Computed values

formula & space group & case & functional & result & measured \\
\hline
zinc-blende BeS & F-43m & - & PET-OMAD-S (machine-learned potential) & volume 14 Å³/atom & - \\
rock-salt sodium bromide & Fm3̄m & at a pressure of 6 GPa & PET-OMAD-S (machine-learned potential) & polycrystalline longitudinal elastic wave velocity vl 4.427 km/s; transverse elastic wave velocity in the polycrystal 2.244 km/s; elastic-constant Debye temperature TD 268.3 K & NaBr (Fm-3m) at ambient pressure: longitudinal speed of sound = 3.28 km/s (at 298 K); NaBr (NaCl structure, Fm-3m) at ambient pressure: transverse speed of sound = 1.912 km/s (polycrystal, derived from elastic constants and density, VRH average); NaBr (rocksalt, Fm-3m) at ambient pressure: Debye temperature = 225 K (calorimetric, low-temperature limit) \\
ZnO & F-43m & - & AM05 & calculated band gap 0.7 eV & band gap = 3.27 eV (zinc blende) \\
Li2CrO3 & Cm & - & r2SCAN+U & E_f -2.1 eV per atom & - \\
La₄Pt₃Si & Pmn2₁ & - & r²SCAN & density 9.47 g/cm3; decomposition energy (negative if stable) 34 meV/atom; cohesion energy 5.80 eV per atom; electronic DOS g(EF) 0.58 per eV per atom & - \\
NaAlGa & P4/nmm & - & LDA+SOC & mean density of states in a window of roughly ±0.2 eV centred on EF 0.381 states/eV per atom & - \\
Ta₄CoRu₃ & Im3̄m & - & r²SCAN & density 14.56 g/cm3; cohesion energy 7.23 eV per atom; electronic DOS g(EF) 0.81 per eV per atom & - \\
rock-salt columbium carbide & Fm3̄m & - & GGA-PBE & volume 11 Å³/atom & volume = 11.16 Å³/atom (diffraction) \\
Swarts reagent & Cmcm & - & HSE06+D3 & calculated band gap 5.0 eV & SbF3 (Ama2): optical gap = 4.3 eV (UV-vis-NIR absorption edge) \\
Pb2OF4 & C2/c & - & HSE & calculated band gap 2.3 eV & - \\
NO3I & P21 & - & HSE & calculated Eg^dir 2.89 eV & - \\
trivanadium pentoxide & Cc & transition: Néel & r2SCAN+U fit to orders, Monte Carlo & Néel temperature TN from a fit to the energies of magnetic orderings 162 K & V3O5 (P2/c): Néel temperature = 75 K (NMR) \\
Li–O in GaN & - & - & VASP (HSE06 on PBE+U geometries) & level position in the gap, Et − E_VBM 0.9414 eV; h⁺ capture barrier 0.105 eV; DLTS peak temp. 393 K; radiative electron capture rate constant 0.189 10⁻¹³ cm³/s & - \\
Hg4Te3Se & P-43m & - & Stillinger-Weber (force field) & transverse elastic wave velocity in the polycrystal 1.368 km/s; elastic-constant Debye temperature TD 143.8 K & - \\
Li₂AgSb & F4̄3m & - & r2SCAN+rVV10 & E_f -0.5 eV per atom & - \\
Be11SiB2C4 & P3m1 & - & r2SCAN+rVV10 & density 2.47 g/cm3; decomposition energy (negative if stable) 49 meV/atom; cohesion energy 5.23 eV per atom & - \\